## Mn2GaAl(AsO4)4 in C2
hybrid DFT (HSE06) results
volume: 15.5 Å³/atom

## tetragonal tantalum cobalt germanide (TaCoGe) in P4/nmm, no. 129
hybrid DFT (HSE06) results
volume: 13.8 Å³/atom

## tetragonal iron nickel germanide (FeNi₁₂Ge₃) in P4/mmm, no. 123
DFT (r2SCAN) results
volume: 11.0 Å³/atom

## CaSrGe in F-43m
DFT (PBEsol) results
volume: 33.1 Å³/atom
experimental value: CaSrGe (Pnma): volume 30.77 Å³/atom (diffraction)